DFT-HSE06 gives Ni₂Mn₂Th₅N₉ [I4/mmm, No. 139] a calculated energy band gap of 0.00 eV.
rVV10 gives MnCoAl₂ [P4/mmm, No. 123] (on the lattice of MnCoZn2) a calculated energy band gap of 0.00 eV.
PBEsol+DMFT gives Ni₅LiP [P4/mmm, No. 123] a calculated energy band gap of 0.00 eV.
DFT-r2SCAN gives Cs₂Mg₂SnTe₄ [C2/m, No. 12] a calculated energy band gap of 1.47 eV.
As measured, CaTe (Fm-3m) has an optical gap of 4.1 eV. DFT-HSE06 gives CaTe [P6₃/mmc, No. 194] a calculated energy band gap of 2.43 eV.
DFT-HSE06 predicts that Ba₃SrZn₂W₂O₁₂ [R3m, No. 160] has a calculated energy band gap of 4.51 eV.
DFT-r2SCAN predicts that Ag₂FeGeS₄ [I4̄, No. 82] has a calculated energy band gap of 0.70 eV.
DFT-HSE06 gives Mg₄CoPt₃Sb₄ [P4̄3m, No. 215] a calculated energy band gap of 0.00 eV.